Within r²SCAN, Zr₄C₂BiAs in No. 187 is found to have a shortest Zr–C distance of 2.33 Å, a shortest Zr–As distance of 2.75 Å and a shortest Zr–Bi distance of 3.15 Å. Ba₁₀Al₃Ge₇ in No. 193 was studied in r²SCAN, where its bulk modulus equals 31 GPa. the TiNBr/arsenene vdW heterojunction was studied in r2SCAN+rVV10 with HSE06 band edges (remark: unreliable, as it has next to no gap; this method failed a lab check: barrier for holes), where its hole barrier from arsenene into TiNBr equals 0.991 eV. Within harmonic phonons (r2SCAN+rVV10, with PBEsol+U's Born charges), AgCrP2S6 in P312 is found to have a min ω_opt(Γ) (r2SCAN, < 0 if imaginary) of 59 cm^-1, a max. phonon frequency at q = 0 (r2SCAN, without NAC) of 576 cm^-1, a minimum r2SCAN phonon frequency at cell-doubling zone-boundary points (negative if imaginary) of 37 cm^-1, a r²SCAN minimum phonon frequency (negative if imaginary, otherwise set to 0) of 0 cm^-1, a highest frequency in the r²SCAN phonon dispersion of 595 cm^-1 and an average phonon frequency ⟨ω⟩ calculated with r2SCAN of 260 cm^-1. In the lab, AgCrP2S6 (P2/c) shows a highest zone-centre phonon of 656.8 cm⁻¹ (Raman scattering).